Calculated properties

Crystal	Symmetry	Functional	Result	measured
SrIr5Zn7	Imm2	r2SCAN	ε″ (interband, 0.5 eV) 88; ε″ (interband, 0.75 eV) 67; ε″ (interband, 1 eV) 43; ε″ (interband, 1.25 eV) 30; ε″ (interband, 1.5 eV) 26; ε″ (interband, 2 eV) 21	-
L12 ZrIr3	Pm-3m	r2SCAN	directionally averaged linear thermal expansion coefficient α_L at 1000 K 7.4 ppm/K; directionally averaged linear thermal expansion coefficient α_L at 1300 K 7.5 ppm/K	-
Hf4SiP	I422	r2SCAN	resistivity ρ at 300 K 18.5 μΩ·cm	-
indium monotelluride	Fm-3m, No. 225	r2SCAN+rVV10	phonon cutoff frequency 121 cm-1; mean phonon frequency 82 cm-1; first-moment Debye temperature 157 K; largest phonon DOS gap 0 cm-1; zero-point energy (ZPE) 15.2 meV/atom; constant-volume specific heat capacity at 298 K 0.203 J g⁻¹ K⁻¹	InTe (I4/mcm): Debye temperature = 169 K (single crystal, calorimetric, T^3 term of the specific heat)